Simulation summary

Bi1 La1 O6 Ra2 (#12) by DFT (PBEsol) -> lowest optical phonon at the zone centre (negative if imaginary) 47.82 cm⁻¹, mean electronic relative permittivity 5.038, long-wavelength refractive index (mean over directions) 2.245
C6H3Cl2NO2 (P21/m), at 6 GPa by HSE06+D3(BJ) -> electron effective mass 1.62 m_e
Ag6 Al2 Ga3 (#166) by r2SCAN meta-GGA -> formation energy 0.0 eV/atom
C₁₂H₁₂ClFN₂O₃ (#2) by r2SCAN+rVV10 -> calculated band gap 2.1 eV
Ca4PtO6 (R-3c), at 600 K by r2SCAN meta-GGA -> lattice thermal conductivity within one 100 nm grain (a) 1.7 W/(m K), lattice thermal conductivity within one 100 nm grain (b) 1.7 W/(m K), lattice thermal conductivity within one 100 nm grain (c) 2.5 W/(m K)
Fe2 Mo1 Pt4 W1 (#123), 1 + 1 superlattice by HSE06 hybrid DFT (remark: doubtful: it includes the strain energy of another functional's geometry) -> formation energy -0.4 eV/atom
Ca3MnO4 (Pmmm) by r2SCAN+U -> elastic constant (C44) 78.3 GPa, elastic constant (C55) 66.9 GPa, elastic constant (C66) 79.2 GPa
Cu4 Ga1 Pd7 (#164) by r2SCAN meta-GGA -> unscreened plasma energy of free electrons 4.68 eV, least unscreened plasma energy over polarisations 4.40 eV, plasmonic quality −ε1/ε2 at 633 nm 0.59, sunlight absorbed by an opaque piece 34 %, daylight through a 10 nm film 29 %, width of hyperbolic range 0.00 eV
Al1 Sb2 Ti6 (#189) by DFT (PBEsol) -> lowest optical phonon at the zone centre (negative if imaginary) 109.8 cm⁻¹
GaS (0001)/KAgO (110) interface by r2SCAN+rVV10 with HSE06 band edges -> valence offset (film less substrate) -1.07 eV, conduction offset (film less substrate) -1.76 eV
IrSb3 (Im-3), holes by HSE06 + spin-orbit coupling -> highest power factor over relaxation time (300 K) 1.1 ×10¹⁰ W/(m K² s), highest power factor over relaxation time (600 K) 3.2 ×10¹⁰ W/(m K² s), highest power factor over relaxation time (900 K) 7.2 ×10¹⁰ W/(m K² s)
C4H8B8N2 (C2/c) by r2SCAN+rVV10 -> bulk modulus 10 GPa
As1 Ba1 Ni2 Sb1 (#107) by r2SCAN meta-GGA -> interband ε2 (0.5 eV) 33, interband ε2 (0.75 eV) 25, interband ε2 (1 eV) 17, interband ε2 (1.25 eV) 13, interband ε2 (1.5 eV) 7.8, interband ε2 (2 eV) 8.4
Ba2 Nb1 O1 S3 (#71) by r2SCAN meta-GGA -> bulk over shear modulus 1.92, longitudinal sound speed 5.06 km/s, transverse sound speed 2.81 km/s, mean sound speed 3.13 km/s, Debye temperature 326 K, minimum lattice thermal conductivity 0.73 W/(m K)
Ag3 Hf1 Te4 (#215) by r2SCAN+rVV10 -> shear modulus 4 GPa, Young's modulus 12 GPa
Pt6 Rh1 Ru1 (#123) by r2SCAN meta-GGA -> plasma frequency 4.50 eV, rms Fermi velocity 3.01 ×10⁵ m/s, resistivity times mean free path 8.17 ×10⁻¹⁶ Ω m², lowest plasma frequency 4.38 eV, highest plasma frequency 4.56 eV, resistivity times mean free path along best axis 7.92 ×10⁻¹⁶ Ω m²
nickel disulfide (#164) by rVV10 (remark: without LO-TO splitting) -> highest zone-center phonon 327 cm-1 [experiment: NiS2 (Pa-3): highest zone-centre phonon 490 cm⁻¹ (Raman)]
BeP2 (C2/c), (001) surface, 7.5 Å film by WC -> surface electron affinity 3.9 eV
mercuric hexafluorosilicate (#148), on the lattice of HgGeF6 by HSE06+BSE -> binding energy of the lowest direct exciton 1.870 eV, energy of the lowest bright exciton 4.506 eV, refractive index at 589 nm with excitons 1.582
Co1 Mo2 (#140) by r2SCAN meta-GGA -> wavelength (dip in reflectance) 410 nm, reflectance (dip in reflectance) 58 %
InGaP₂ (112) [zincblende (110)]/AgInS₂ (110), fit 2 by r2SCAN+rVV10 -> work of separation 1.44 J/m², shortest distance across 2.32 Å, interface dipole -0.27 eV
F5 K1 Sn1 (#15) by r2SCAN meta-GGA -> field gradient Vzz (K) -1.01 ×10²¹ V/m², field gradient's asymmetry (K) 0.94, quadrupole coupling size (K) 1.47 MHz, highest NQR line (K) 0.835 MHz, field gradient Vzz (Sn) 21.4 ×10²¹ V/m², field gradient's asymmetry (Sn) 0.24
La5Ru2Bi (I4/mcm) by r2SCAN meta-GGA -> calculated band gap 0.0 eV
O8 P2 Rb2 Ti1 (#147) by r2SCAN shifted to the HSE06 gap -> onset of direct absorption at 1 per μm 4.60 eV, calculated onset above band gap 0.06 eV, onset of direct absorption at 10 per μm 4.76 eV, direct absorption at 589 nm 0.00 per μm, efficiency of an ideal solar cell 0.5 μm thick by direct absorption 0.0 %
C18H36I20N4 (P-1) by r2SCAN+rVV10 -> electron density of states mass 2.5 m_e, effective density of conduction states at 300 K 9.7e+19 per cm³, distance to the next conduction band 0.20 eV, hole mass 2.2 m_e, hole density of states mass 3.8 m_e, effective density of valence states at 300 K 1.8e+20 per cm³
Hf4NbN5 (I4/m) by DFT (PBEsol) -> density of states within about 0.4 eV of the Fermi level 0.279 states/eV per atom
Ca2 O3 Sr1 (#164), electrons in the conduction band by r2SCAN + spin-orbit coupling -> Seebeck coefficient at 900 K (doping 1e+18 per cm³) -668 μV/K, Seebeck coefficient at 900 K (doping 1e+19 per cm³) -470 μV/K, Seebeck coefficient at 900 K (doping 1e+20 per cm³) -275 μV/K, Seebeck coefficient at 900 K (doping 1e+21 per cm³) -106 μV/K
In(101) on HfO2(101) (tetragonal zirconia structure) by r2SCAN+rVV10 with HSE06 band edges -> electron barrier 1.81 eV
Li2V(CO3)(PO4) (P21) by HSE06 hybrid DFT -> sizes of the largest moments within atomic spheres (V) 1.53 μB
Al1 Ir2 Y2 (#71) by r2SCAN meta-GGA -> interband ε2 (0.5 eV) 60, interband ε2 (0.75 eV) 45, interband ε2 (1 eV) 26, interband ε2 (1.25 eV) 20, interband ε2 (1.5 eV) 19, interband ε2 (2 eV) 11
HZO (#109) by HSE06 hybrid DFT -> calculated least direct gap 5.44 eV, calculated band gap with spin-orbit coupling 5.44 eV, calculated least direct gap with spin-orbit coupling 5.44 eV
Cu1 S2 Y1 (#62), small electron polaron by r2SCAN meta-GGA (remark: no self-trapped carrier was found) -> trapping energy 0.00 eV